Calculated properties

compound & symmetry & system & functional & volume [Å3/atom] & measured \\
\hline
tetragonal Ga$_{2}$AlP$_{3}$ & I$\bar{4}$m2 & - & GFN1-xTB (tight binding) & 22.1 & - \\
cubic GaAs & - & - & r2SCAN & 22.8 & volume 22.59 Å³/atom (diffraction) \\
rhombohedral CrMoN$_{2}$ & R3m & - & r2SCAN & 9.5 & - \\
D022 VAl$_{3}$ & - & - & PET-OMAD-S (machine-learned potential) & 14.4 & - \\
tetragonal KLiTe & P4/nmm & +2% axial strain in the [001] direction & LDA & 27.8 & unstrained KLiTe (P4/nmm): volume 30.12 Å³/atom (diffraction) \\
monoclinic K$_{2}$NaAlH$_{5}$ & Cm & - & r2SCAN & 14.8 & - \\
cubic CoCuAl$_{2}$ & Fm$\bar{3}$m & - & EAM (force field) & 13.3 & - \\
double perovskite NaLaMgTeO$_{6}$ & - & - & r2SCAN & 12.1 & - \\
orthorhombic ordered W$_{0.5}$Mo$_{0.5}$O$_{3}$ & Pmn2$_{1}$ & - & PBE & 14.3 & - \\
Cs2PdCl5 & I4/mmm & - & r2SCAN+rVV10 & 32.0 & - \\
hexagonal PaRh₆As₄ & P6̄m2 & - & PBE & 16.0 & - \\
hexagonal ZrI$_{3}$ & P6$_{3}$/mcm & - & r2SCAN+D3 & 38.3 & volume 37.78 Å³/atom (diffraction) \\
B2 RuAl & - & - & PET-OMat-S (machine-learned potential) & 13.6 & volume 13.39 Å³/atom (diffraction) \\
rhombohedral LiYSe$_{2}$ & R$\bar{3}$m & - & r2SCANh & 23.1 & - \\
β-LiAl & Fd-3m & +2% uniaxial strain along [110] & LDA & 15.5 & - \\
cubic YB$_{6}$ & Pm$\bar{3}$m & 10 GPa & r2SCAN & 9.3 & - \\